{"formula": "tetragonal CaRuIrSi2", "sg": "I-4m2", "xc": "r²SCAN", "partial DOS of Ca 3d states at EF per eV and Ca atom": 0.47, "partial DOS of Ru 4d states at EF per eV and Ru atom": 0.71, "partial DOS of Ir 5d states at EF per eV and Ir atom": 0.33, "partial DOS of Si 3p states at EF per eV and Si atom": 0.26}
{"formula": "tetragonal LaY2Al3", "sg": "P4/mmm", "xc": "r²SCAN", "lanthanum electric field gradient (Vzz) [×10²¹ V/m²]": -5.69, "La quadrupolar asymmetry parameter ηQ": 0.00, "size of the La NMR quadrupolar coupling CQ [MHz]": 28.4, "highest pure quadrupole resonance frequency of lanthanum [MHz]": 6.08, "yttrium electric field gradient (Vzz) [×10²¹ V/m²]": 1.04, "Y quadrupolar asymmetry parameter ηQ": 0.00}
{"formula": "Ir2Si(001) grown on CaCd2As2(0001)", "xc": "r²SCAN+rVV10", "minimum atom–atom distance between film and substrate [Å]": 2.59, "interface dipole (ID) [eV]": 1.02}
{"formula": "glassy Si60H21N19 (mass density 2.312 g cm⁻³)", "xc": "r²SCAN+rVV10", "remark": "a learned potential made the glass", "Young's modulus of elasticity [GPa]": 109.597, "mean coordination number": 3.743, "mean bond distance [Å]": 2.101, "formation energy E_f [eV atom⁻¹]": -0.188, "pressure (p) [GPa]": 1.602}
{"formula": "MgAl2SiAs4", "sg": "P-42m", "case": "temperature: 300", "xc": "Boltzmann equation in PET-MAD, on a structure that the potential relaxed and DFT didn't", "ratio of coherences' conductivity κC to total lattice thermal conductivity at room temperature (Boltzmann equation, machine-learned force field) [%]": 0.38, "τ_4ph⁻¹/τ_tot⁻¹ for heat-carrying phonons at room temperature (machine-learned potential, Boltzmann equation) [%]": 16.7, "Λ at κ_cum/κL = 0.5 (MLP-based phonon BTE, 300 K) [nm]": 191.7, "κ_lat (a axis, 300 K, MLIP-BTE) [W m⁻¹ K⁻¹]": 38.03, "MLIP-BTE κl ∥ b at room temperature [W m⁻¹ K⁻¹]": 38.03, "c-axis lattice thermal conductivity at room temperature from the Boltzmann transport equation with a machine-learned potential [W m⁻¹ K⁻¹]": 41.14}
{"formula": "triclinic C12H22N2O2S2", "sg": "P-1", "xc": "r²SCAN+rVV10", "oxygen electric field gradient (Vzz) [×10²¹ V/m²]": -14.6, "O quadrupolar asymmetry parameter ηQ": 0.30, "size of the O NMR quadrupolar coupling CQ [MHz]": 9.07, "highest pure quadrupole resonance frequency of oxygen [MHz]": 2.67, "nitrogen electric field gradient (Vzz) [×10²¹ V/m²]": -8.85, "N quadrupolar asymmetry parameter ηQ": 0.01}
{"formula": "ZnSe(100)/Cu2HgGeS4(001) heterojunction", "xc": "r²SCAN+rVV10 with HSE06 band edges", "valence band lineup (ZnSe measured from Cu2HgGeS4) [eV]": 0.360, "conduction band lineup (ZnSe measured from Cu2HgGeS4) [eV]": 1.62}
{"formula": "orthorhombic BaCu2Ga2Al", "sg": "Cmcm", "xc": "r²SCAN", "heat of formation [eV atom⁻¹]": -0.37}
{"formula": "3R-LaCuO2", "case": "positive charge carriers (holes)", "xc": "r²SCAN + spin-orbit coupling", "absolute Seebeck coefficient S(T = 600 K) at doping level N = 1e+18 cm⁻³ [uV/K]": 900, "absolute Seebeck coefficient S(T = 600 K) at doping level N = 1e+19 cm⁻³ [uV/K]": 702, "absolute Seebeck coefficient S(T = 600 K) at doping level N = 1e+20 cm⁻³ [uV/K]": 504, "absolute Seebeck coefficient S(T = 600 K) at doping level N = 1e+21 cm⁻³ [uV/K]": 307}
{"formula": "fluorite-type purple plague", "case": "-1% biaxial strain in the (111) plane", "xc": "PET-OMat-S (machine-learned potential)", "average volume per atom [Å3/atom]": 18.4, "observed": "unstrained AuAl2 (Fm-3m): volume = 18.00 Å³/atom (diffraction)"}
{"formula": "tetragonal PdPtCuAu", "sg": "P4mm", "xc": "r²SCAN", "calculated band gap Eg [eV]": 0.00}
{"formula": "orthorhombic K2CuNbSe4", "sg": "Fddd", "case": "positive charge carriers (holes)", "xc": "r²SCAN + spin-orbit coupling", "absolute Seebeck coefficient S(T = 300 K) at doping level N = 1e+18 cm⁻³ [uV/K]": 657, "absolute Seebeck coefficient S(T = 300 K) at doping level N = 1e+19 cm⁻³ [uV/K]": 458, "absolute Seebeck coefficient S(T = 300 K) at doping level N = 1e+20 cm⁻³ [uV/K]": 262, "absolute Seebeck coefficient S(T = 300 K) at doping level N = 1e+21 cm⁻³ [uV/K]": 96}